crystal & symmetry & case & experiment & theory & remark & result \\
\hline
rhombohedral CuScO$_{2}$ & - & temperature: 300 & - & Boltzmann equation in r2SCAN & - & average lattice thermal conductivity at 300 K from the Boltzmann transport equation with r2SCAN 22.37 W/(m·K); smallest principal value of the lattice thermal conductivity tensor at 300 K from the Boltzmann transport equation with r²SCAN 19.07 W/(m·K); mean ratio of phonon line width to phonon frequency at 300 K (DFT-BTE, r2SCAN) 1.65 %; off-diagonal fraction κ$_{OD}$/κ$_{L}$ at 300 K (BTE, r2SCAN) 0.67 % \\
Rb2NbSeBr3Cl2 & Fmm2 & - & - & r2SCAN+D3(BJ)-ATM & doubtful & conduction-band effective mass 1.70 mₑ \\
Na$_{2}$HPO$_{3}$·5H$_{2}$O & Pmn2$_{1}$ & - & - & r2SCAN+rVV10 & - & per-axis rms displacement of Na atoms from equilibrium at 0 K 0.072 Å; per-axis rms displacement of H atoms from equilibrium at 0 K 0.139 Å; per-axis rms displacement of P atoms from equilibrium at 0 K 0.051 Å; per-axis rms displacement of O atoms from equilibrium at 0 K 0.075 Å \\
Ba2InSbSe5 & Cmc21 & - & optical gap 1.92 eV (at an unstated temperature) & r2SCAN+rVV10 & - & theoretical energy gap 1.12 eV \\
ZnAl2Se4 & I-42m & +1% biaxial strain in the (110) plane & - & DFT-HSE06 & - & lowest ω$_{opt}$(Γ) (< 0 if imaginary) 91.02 cm-1 \\
hexagonal SrNiO3 & P63/mmc & +3% uniaxial strain along [1-100] & - & DFT-PBEsol & - & E$_{strain}$ 4.888 meV per atom; tension-positive uniaxial stress 4.351 GPa \\
Ti$_{4}$MoGeSi$_{2}$ & Imm2 & +1.2% biaxial strain in the (001) plane & - & DFT-HSE06 & - & density of states within about 0.2 eV of the Fermi energy 0.446 states/eV per atom; E$_{strain}$ 2.594 meV per atom; mean in-plane stress σ$_{∥}$ (positive = tensile) 2.380 GPa \\
Mg5IrAu2 & Pbam & - & - & DFT-r2SCAN & - & L* 86; CIE 1976 a* coordinate 0.00; CIE b* 2; chroma C* 2 \\
SrLa$_{2}$Mn$_{2}$O$_{7}$ & I4mm & - & - & r2SCAN+U & - & Sr 4d partial density of states at the Fermi level per eV per Sr atom 0.003; La 5d partial density of states at the Fermi level per eV per La atom 0.003; La 4f partial density of states at the Fermi level per eV per La atom 0.003; Mn 3d partial density of states at the Fermi level per eV per Mn atom 0.20; O 2p partial density of states at the Fermi level per eV per O atom 0.044 \\
PdPtSi$_{2}$ & Pmn2$_{1}$ & - & - & DFT-HSE06 & - & enthalpy of formation -0.74 eV per atom \\
Ti$_{2}$Pt$_{9}$Al & P4/mmm & - & - & DFT-r2SCAN & - & bulk modulus B$_{0}$ 254 GPa \\
MgIn$_{6}$Bi & C2/m & - & - & DFT-r2SCAN & - & n(In 5s) per atom summed over filled states 1.3; band center ε_5s − E$_{F}$ of occupied In states -5.10 eV; n(In 5p) per atom summed over filled states 1.9; band center ε_5p − E$_{F}$ of occupied In states -3.02 eV; n(Bi 6s) per atom summed over filled states 1.7; band center ε_6s − E$_{F}$ of occupied Bi states -10.90 eV \\